First-principles data

Compound	Space group	System	Theory	Remark	Result	experiment
OsLiCl₆	R3̄	-	WC	-	volume 21.6 Å³/atom	-
alabandite (manganese sulfide)	-	-	PBEsol	-	volume 15.7 Å³/atom	volume 17.82 Å³/atom (diffraction)
Ru(0001)/Mo₂N(101)	-	-	r2SCAN+rVV10	this method failed its lab check	work of separation 4.13 J/m²; work of adhesion (at most twice the metal's surface energy) 4.13 J/m²; contact angle 74 degrees	-
AcLi₂NaP₂	P3̄m1	-	WC	-	hole mass (harmonic mean over directions) 0.443 m_e	-
MoPt2-type Pt₂V	-	(013)-oriented surface	r²SCAN	-	work function 4.94 eV	-
YbCo6Ge6	P6/mmm	-	r²SCAN	-	largest spin moment within a sphere 1.07 μB; best other order less best altermagnet -25 meV per magnetic atom	-
L12 Ni3Ge	Pm-3m	+1.6% uniaxial strain along [111], other dimensions held	r²SCAN	-	lowest optical phonon at the zone centre (negative if imaginary) 157.3 cm⁻¹	-
CsCl-type PdCa	-	neutral oxygen interstitial defect (Oᵢ), in the calcium-rich limit, using a cell of 32 atoms	PBEsol	-	formation energy -3.66 eV	-
AgYBa₂O₄	P4/mmm	-	r²SCAN	-	lowest optical phonon at the zone centre (negative if imaginary) -27.35 cm⁻¹	-
TiSi₃₉C₄₀	Cm	wavelength: 355, thickness: 2000, diameter: 80, bias: 5, gap: HSE06, bands: semilocal	a photodiode's simulation (drift-diffusion, with HSE06's gap and AMSET on r2SCAN's bands)	-	photodiode bandwidth 10.51 GHz; quantum efficiency at 355 nm 65 %; bandwidth-efficiency product 6.79 GHz; saturation current density 1387.2 A/cm²	-
CsCl-type cobalt monosilicide	-	uniaxially strained by -0.5% along [001]	HSE12s	-	lowest optical phonon at the zone centre (negative if imaginary) 274.8 cm⁻¹	-
C8H8OS2	P-1	-	r2SCAN+rVV10	-	electrons per atom (filled shells, C 2p) 2.8; band centre from the valence band top (filled shells, C 2p) -5.33 eV; electrons per atom (filled shells, H 1s) 0.7; band centre from the valence band top (filled shells, H 1s) -5.71 eV; electrons per atom (filled shells, O 2p) 4.6; band centre from the valence band top (filled shells, O 2p) -4.12 eV	-